First-principles data

- MgPdPtIn (#216): r²SCAN bulk elastic modulus 137 GPa
- Bi2GaO5 (#15): r²SCAN bulk elastic modulus 87 GPa
- CaYGaGeO6 (#6): r²SCAN+rVV10 bulk elastic modulus 201 GPa
- Cd5TeS4 (#119): r²SCAN+rVV10 bulk elastic modulus 58 GPa
- Ti2Pd3Cu2 (#12): r²SCAN bulk elastic modulus 176 GPa
- MgMnP4O12 (#15): r²SCAN+U bulk elastic modulus 65 GPa
- Ba2VSi2O8 (P4bm): r²SCAN+U bulk elastic modulus 90 GPa
- ilmenite-type CuVO3 (#148): r²SCAN+U+rVV10 bulk elastic modulus 157 GPa
- Ti4V3Cr5 (Amm2): r²SCAN bulk elastic modulus 131 GPa
- RuPd4Pt5 (P4/mmm): r²SCAN bulk elastic modulus 235 GPa
- YCoGe (P63/mmc): MACE-MPA-0 (machine-learned potential) bulk elastic modulus 90 GPa
- CoSi (C2/m): r²SCAN bulk elastic modulus 214 GPa [experimental value: CoSi (P213): bulk modulus 207 GPa]
- YCu4In (#216): r²SCAN bulk elastic modulus 112 GPa
- magnesium sulfide (#8): r²SCAN bulk elastic modulus 73 GPa [experimental value: MgS (Fm-3m): bulk modulus 78.9 GPa]
- MnCo2Al8 (#65): r²SCAN bulk elastic modulus 94 GPa
- NaMoN2 (#61): r²SCAN bulk elastic modulus 56 GPa
- Ba5Ag2Zn (#140): r²SCAN bulk elastic modulus 17 GPa
- VMo4 (#12): r²SCAN bulk elastic modulus 259 GPa
- Cu2In2SiS6 (#9): r²SCAN bulk elastic modulus 48 GPa
- TaMo3Ga2C2 (#156): r²SCAN bulk elastic modulus 202 GPa
- Y3Sb2As (#139): r²SCAN+rVV10 bulk elastic modulus 70 GPa
- ZnSnS3 (#148): GGA-PBEsol bulk elastic modulus 36 GPa
- La4SbAsSe2 (P2/m): r²SCAN+rVV10 bulk elastic modulus 69 GPa
- CoTi2O4 (#88): r²SCAN+U bulk elastic modulus 175 GPa
- LaMg9Ga3 (#12): r²SCAN bulk elastic modulus 48 GPa
- TaTi3C2N2 (#123): GGA-PBEsol bulk elastic modulus 304 GPa
- melilite-type Sr2MnSi2O7: r²SCAN+U bulk elastic modulus 91 GPa
- TiIr2Al (#139): DFT-LDA bulk elastic modulus 270 GPa
- Sc3NiIr2Al3 (#189): r²SCAN bulk elastic modulus 138 GPa
- Co21Ga2B6 (Fm-3m): r²SCAN bulk elastic modulus 238 GPa
- YbCuBi (#186): r²SCAN bulk elastic modulus 59 GPa
- MgSc2HfO6 (#148): r²SCAN bulk elastic modulus 130 GPa